| compound | space group | case | experiment | functional | remark | result |
|---|---|---|---|---|---|---|
| Cs10NbAsS8Cl4 | Imm2 | - | - | HSEsol | - | atomic volume 39 A^3/atom |
| FeRuO4 | Pnc2 | - | - | r2SCAN meta-GGA | - | magnetic moment 0.0 μB per atom |
| Ba2PdHfO6 | Fm-3m | electrons | - | r2SCAN with spin–orbit coupling | - | Seebeck coefficient at 900 K and a carrier concentration of 1e+18 cm⁻³ -768 uV/K; Seebeck coefficient at 900 K and a carrier concentration of 1e+19 cm⁻³ -574 uV/K; Seebeck coefficient at 900 K and a carrier concentration of 1e+20 cm⁻³ -376 uV/K; Seebeck coefficient at 900 K and a carrier concentration of 1e+21 cm⁻³ -182 uV/K |
| cubic LaFeO3 | Pm-3m | - | LaFeO3 (orthorhombic perovskite, Pnma): ordered moment = 4.6 μB (for Fe) | HSE06 hybrid DFT | - | maximum spin magnetic moment on a single atom 4.261 Bohr magnetons |
| CaAg2GaF8 | P2/m | - | - | r2SCAN meta-GGA | - | mean vibrational wavenumber of the Ag sublattice 114 cm^-1; mean vibrational wavenumber of the Ca sublattice 211 cm^-1; mean vibrational wavenumber of the Ga sublattice 249 cm^-1; mean vibrational wavenumber of the F sublattice 267 cm^-1 |
| TaC on In2AsP(110) | - | - | - | r2SCAN meta-GGA | - | energy per unit interface area 1.26 J/m^2 |
| strontium gallate | P21 | - | - | r2SCAN meta-GGA | - | optical permittivity ε_opt 3.17; ε_ion 6.31; refraction index 1.78; birefringence magnitude 0.026; reflectance R (hν < E_g) 0.079; electronic polarizability α_e 10.1 Å³ per formula unit |
| FeRu3 | C2/m | - | - | DFT (PBEsol) | not the ground state | atomic volume 13 A^3/atom |
| (10-12)-oriented Y2RhAs2 surface | P63/mmc | - | - | r2SCAN meta-GGA | - | workfunction 3.5 eV |
| TaPd2 | Immm | - | - | optPBE-vdW | - | average DOS within approximately ±0.4 eV of the Fermi level 0.589 states/eV per atom |
| ZnBr3 | C2 | - | - | DFT-LDA | doubtful: it includes the strain energy of another functional's geometry | formation energy from the elements -0.9 eV atom⁻¹ |
| MoP (10-10) on CaSc2O4 (001) | - | - | - | r2SCAN+rVV10 | this method failed a lab check: work of separation | interfacial work of separation 1.38 J/m^2 |